DFT results

r²SCAN, at 300 K with vibrations predicts that O19 Re6 Sr4 (P-3m1, trigonal) has a vibrationally corrected r²SCAN volume at 300 K of 14.43 Å^3/atom.
r²SCAN, at 300 K with vibrations gives Cs2 Cu1 Te4 Tl1 V1 (P212121, orthorhombic) a vibrationally corrected r²SCAN volume at 300 K of 39.13 Å^3/atom.
Measurements on TiAsTe (Immm) find a volume of 20.00 Å³/atom (153 K, diffraction). r²SCAN+rVV10, at 300 K with vibrations gives TiAsTe (Immm) a vibrationally corrected r²SCAN volume at 300 K of 20.30 Å^3/atom.